We ran r²SCAN+rVV10 on monoclinic C13H15Cl4NO4 [P2_1] and found that its [10−1] hole mass is 19 m_0 and its mh* at 28° from [101] is 39 m_0.
We ran r²SCAN + spin-orbit coupling on electrons in trigonal Li4P2S6 [P-3m1] and found that its Seebeck coefficient S at T = 900 K and doping concentration 1e+18 cm⁻³ is -717 μV/K, its Seebeck coefficient S at T = 900 K and doping concentration 1e+19 cm⁻³ is -519 μV/K, its Seebeck coefficient S at T = 900 K and doping concentration 1e+20 cm⁻³ is -323 μV/K and its Seebeck coefficient S at T = 900 K and doping concentration 1e+21 cm⁻³ is -138 μV/K.
When monoclinic Zr3Pd2Si4 [C2/m] is calculated with r2SCAN, the mean density of states in a window of roughly ±0.2 eV centred on EF is 0.363 states/eV per atom.
We ran r2SCAN on monoclinic CsBrF4 [C2/c] and found that its atomic volume is 21.3 A^3/atom.
When SrPtSn2Ge [I4mm] is calculated with r2SCAN, the DOS(EF) (with SOC) is 0.25 per eV per atom.
When tetragonal LaTa2Ru3 [P4/mmm] is calculated with r2SCAN, the bulk modulus B is 174 GPa.
We ran r2SCAN on NdPt3B [P4mm] and found that its worst-axis ρ0λ is 31.3 ×10⁻¹⁶ Ω m².
We ran PBEsol on trigonal CdZn5Se4Te2 [P31m] (+1.6% biaxial strain in the (0001) plane, other dimensions held) and found that its calculated Eg is 0.81 eV.
We ran r2SCAN on the (331) surface of HfZrOs2 [Fm-3m] and found that its surface energy γ is 2.89 J/m2.
We ran r2SCAN on SmSnF7 [P21/c] and found that its hole effective mass along b is 9.8 m_0.
When monoclinic RbBiGeS4 [P2_1/c] is calculated with r²SCAN+rVV10, the zz component of the Rb electric-field-gradient tensor in its principal axis system is 2.25 ×10²¹ V/m², the Rb quadrupolar asymmetry parameter ηQ is 0.27, the Rb NQCC (absolute value) is 7.25 MHz, the highest-frequency Rb NQR line is 3.67 MHz, the zz component of the Bi electric-field-gradient tensor in its principal axis system is 10.5 ×10²¹ V/m² and the Bi quadrupolar asymmetry parameter ηQ is 0.10.
When HfZrS4 [C2/m] is calculated with r²SCAN+rVV10, the bulk modulus B is 37 GPa.
We ran r²SCAN+U on orthorhombic Fe10OF19 (001) [Amm2] (remark: may be polar) and found that its surface energy γ is 0.66 J/m2.
We ran r2SCAN on Ca2RuZn6 [P-3m1] and found that its ⟨V_Bader⟩(Ca) is 13.6 Å3, its ⟨V_Bader⟩(Ru) is 24.1 Å3 and its ⟨V_Bader⟩(Zn) is 18.3 Å3.
When trigonal Sn5SiGe6 [P3m1] (-1% biaxial strain in the (0001) plane) is calculated with MS-B86bl, the mean density of states in a window of roughly ±0.4 eV centred on EF is 0.069 states/eV per atom.
When NbPt6Cu5 [Cmmm] is calculated with r2SCAN, the density of states at the Fermi energy is 0.35 per eV per atom.
We ran r²SCAN+rVV10 shifted to the HSE06 gap on C13H22O [P-1] and found that its photon energy at which the direct absorption coefficient reaches 1 μm⁻¹ is 6.17 eV, its calculated excess of the optical onset over the energy gap is 0.01 eV, its photon energy at which the direct absorption coefficient reaches 10 μm⁻¹ is 6.55 eV, its direct optical absorption coefficient α at λ = 589 nm is 0.00 per μm and its limiting efficiency of a 0.5-micrometre-thick solar cell based on the direct absorption spectrum is 0.0 %.
When orthorhombic RbAuO2 [Cmcm] (at 600 K) is calculated with r2SCAN, the median velocity of phonons carrying heat along the worst-conducting direction is 0.89 km s⁻¹ and the median τph (heat carriers, lowest-κ direction) is 6.8 ps.
We ran r2SCAN on tetragonal LaRu2Sb2 [I4/mmm] and found that its number of 5d electrons per lanthanum atom in filled states is 2.1, its La 5d-band center vs. EF (occupied states) is -2.60 eV, its number of 4f electrons per lanthanum atom in filled states is 0.2, its La 4f-band center vs. EF (occupied states) is -1.76 eV, its number of 4d electrons per ruthenium atom in filled states is 7.6 and its Ru 4d-band center vs. EF (occupied states) is -2.40 eV.
When CuGaSe2(101) (I-42d) on a TeO2(110) (P4_12_12) substrate is calculated with r²SCAN+rVV10, the interface separation energy is 0.478 J/m2, the shortest interatomic distance across the interface is 1.90 Å and the interface dipole barrier is 1.26 eV.
When trigonal InGa7Se5S3 [P3m1] (at 1.5 GPa) is calculated with GLLB-SC, the reciprocal of the direction-averaged inverse hole effective mass is 0.381 m_0.
We ran HSE06 on a complex of a substitutional aluminum atom and an interstitial copper atom (Al_Si–Cu_i) in Si and found that its binding energy (energy cost of separating the pair) for Fermi energy at the valence band edge is 0.61 eV, its binding energy (energy cost of separating the pair) for Fermi energy at mid-gap is 0.61 eV, its binding energy (energy cost of separating the pair) for Fermi energy at the conduction band edge is 0.50 eV and its binding energy (energy cost of separating the pair) for neutral defects is 1.64 eV.
When hexagonal WAl5 [P6_322] is calculated with r2SCAN, the dω/dP of the highest-frequency phonon is 4.2 cm-1/GPa, the −d ln ω_max/d ln V is 1.38, the lowest mode Grüneisen parameter γi, excluding modes below 50 cm-1 is 1.1 and the bulk modulus is 139 GPa.
When rhombohedral CdAlSbSe [R3m] is calculated with r2SCAN, the mass per unit volume is 4.88 g/cm³, the decomposition energy (negative if stable) is -26 meV per atom and the E_coh is 2.98 eV per atom.
When a dilute Ge solute in CsCl-type RuSi is calculated with r2SCAN (remark: it replaces Si; with a chemical potential of -1.3 eV for the replaced atom), the solution energy E_sol (elemental solute reference) is -0.29 eV.
We ran an estimate of Ce³⁺'s light (PBEsol ΔSCF and a learned potential's force constants, scaled to measurement) on rhombohedral K2Ba3Mg2H12 [R-3m] and found that its predicted energy of the 5d–4f luminescence of Ce³⁺ is 2.22 eV.
When orthorhombic Sr3Pd3Zn8 [Immm] is calculated with r2SCAN, the 11 component of the elastic stiffness tensor in Voigt notation is 104 GPa, the 12 component of the elastic stiffness tensor in Voigt notation is 32.9 GPa, the 13 component of the elastic stiffness tensor in Voigt notation is 57.4 GPa, the 23 component of the elastic stiffness tensor in Voigt notation is 32.2 GPa and the 33 component of the elastic stiffness tensor in Voigt notation is 106 GPa.
When orthorhombic LaIr5Si2 [Immm] is calculated with r2SCAN (remark: metallic, and in good metals electrons carry most of the heat), the Pugh's ratio B/G is 2.56, the longitudinal elastic wave velocity (vl) is 4.85 km s⁻¹, the transverse sound velocity is 2.46 km s⁻¹, the average acoustic velocity is 2.76 km s⁻¹, the Debye temperature TD is 324 K and the glass limit of κ_lat is 0.85 W/m·K.
We ran r2SCAN on Ho3CuSiS7 [P63] (remark: 4f levels left out) and found that its formation energy relative to the convex hull is 0.0 meV per atom and its mass per unit volume is 5.67 g/cm³.
We ran HSE06 on cubic Ba3SrO4 [Pm-3m] and found that its calculated Eg is 3.46 eV.
We ran r²SCAN+rVV10 on monoclinic CuPO4 [C2/c] and found that its atomic volume is 12.0 A^3/atom.
We ran r2SCAN on tetragonal Hf9InAl2 [P4/mmm] and found that its density of states at the Fermi energy is 0.78 per eV per atom.